{"compound": "Na3Cu2NbO6", "space_group": "C2/m", "method": "a learned potential, harmonic, on a structure that the potential relaxed and DFT didn't", "ratio of the lowest phonon gap's upper edge to its lower (1 if there is no gap) by a learned potential": 1.04, "zero-point energy by a learned potential [meV per atom]": 58.9, "vibrational entropy at 298 K by a learned potential [J/(mol K)]": 253}
{"compound": "pyrochlore Lu2Sn2O7", "system": "element: Lu", "method": "a learned potential, harmonic, on a structure that the potential relaxed and DFT didn't", "ratio of the lowest phonon gap's upper edge to its lower (1 if there is no gap) by a learned potential": 1.04, "zero-point energy by a learned potential [meV per atom]": 66.0, "vibrational entropy at 298 K by a learned potential [J/(mol K)]": 226, "mean frequency of Lu's vibrations by a learned potential [cm⁻¹]": 117, "root-mean-square displacement of Lu along one axis at 298 K by a learned potential [Å]": 0.071, "experiment": "standard entropy 229.8 J/(mol K) (powder, 298.15 K, adiabatic calorimetry from 8 K)"}
{"compound": "Al2TiO5", "space_group": "C2/c", "method": "a learned potential, harmonic, on a structure that the potential relaxed and DFT didn't", "ratio of the lowest phonon gap's upper edge to its lower (1 if there is no gap) by a learned potential": 1, "zero-point energy by a learned potential [meV per atom]": 85.5, "vibrational entropy at 298 K by a learned potential [J/(mol K)]": 100.8, "experiment": "Al2TiO5 (Cmcm): standard entropy 109.4 J/(mol K) (298.15 K, low-temperature adiabatic calorimetry by King)"}
{"compound": "Y2Te2S", "space_group": "C2/m", "method": "PET-MAD, harmonic, on a structure that the potential relaxed and DFT didn't", "ratio of the lowest phonon gap's upper edge to its lower (1 if there is no gap) by a learned potential": 1.11, "zero-point energy by a learned potential [meV per atom]": 25.1, "vibrational entropy at 298 K by a learned potential [J/(mol K)]": 201.0}